KVAsI₆ [P312, #149] was studied in r²SCAN+U+rVV10, where its nearest neighbours (V–I) equals 2.85 Å, its nearest neighbours (As–I) equals 2.87 Å and its nearest neighbours (K–I) equals 3.42 Å.

Within r²SCAN, Ga7Al [Fm-3m] is found to have a field gradient Vzz (Al) of 0.00 ×10²¹ V/m².

Within r²SCAN, Ga2Hf2O7 [C2/m] is found to have a mean electron effective mass of 0.43 m_e.

Within r²SCAN with HSE06 band edges, a barium vacancy in Ba₂ZnF₆ [I4/mmm, #139] (remark: further charges may be stable) is found to have an emission width at 300 K (electron capture at charge -1) of 0.96 eV.

K3CaHg2F9 [P-3m1] was studied in r²SCAN, where its nearest neighbours (Ca–F) equals 2.21 Å, its nearest neighbours (Hg–F) equals 2.24 Å and its nearest neighbours (K–F) equals 2.84 Å.

RbCa₃Ge₄ [Pmmn, #59] was studied in r²SCAN, where its density equals 3.79 g/cm³, its energy above competing phases equals 33 meV/atom, its cohesive energy equals 3.42 eV/atom and its states at Fermi level equals 0.23 per eV per atom.

Within r²SCAN, GdMgNi4 [F-43m] is found to have a log moment slope with log volume of 0.38 and a hydrostatic bulk modulus of 131 GPa.

In the lab, FeS (P-62c) shows a bulk modulus of 73 GPa (300 K, compression data). Within r²SCAN+rVV10, troilite (FeS) is found to have a bulk modulus of 90 GPa.

Within LDA, Y₄AgGa [P4/mmm, #123] is found to have a formation energy of -0.31 eV/atom.

Within rev-vdW-DF2, Ge2Bi2S5 [P-3m1] (P-3m1 order with 14% unlike pairs) is found to have a volume of 23.7 Å³/atom.

In the lab, YBiO3 (defective fluorite-type cubic, Fm-3m) shows a smallest direct gap of 3.6 eV (film, spectroscopic ellipsometry and optical transmission). YBiO₃ [R3c, #161] was studied in r²SCAN, where its calculated band gap equals 3.59 eV.

α-AgSbS₂ [C2/c, #15] (started as C2) was studied in PET-OMat-S (machine-learned potential), where its energy relative to the C2/c structure equals -0.350 meV/atom.

In2Te [Fmm2] (+1.8% shear strain between [100] and [010]) was studied in r²SCAN, where its calculated band gap equals 0.00 eV.

BiInS2 [P21/m] was studied in r²SCAN, where its free path beyond which half of the heat is carried at 300 K by the Boltzmann equation in r2SCAN equals 11.3 nm and its share of the heat-carrying phonons' scattering that is by four-phonon collisions in r2SCAN at 300 K equals 12.1 %.

Within r²SCAN, Sr₃UO₆ [P2₁/c, #14] is found to have a calculated band gap of 2.47 eV.

Nb₃B₂ [P4/mbm, #127] was studied in r²SCAN, where its electron phonon coupling lambda equals 0.21, its three lowest branches share of lambda equals 11 %, its superconducting temperature equals 0.00 K, its superconducting temperature anisotropic equals 0.00 K, its Sommerfeld coefficient with phonon enhancement equals 3.9 mJ/(K² mol of formula units) and its states of both spins at Fermi level equals 0.27 per eV per atom.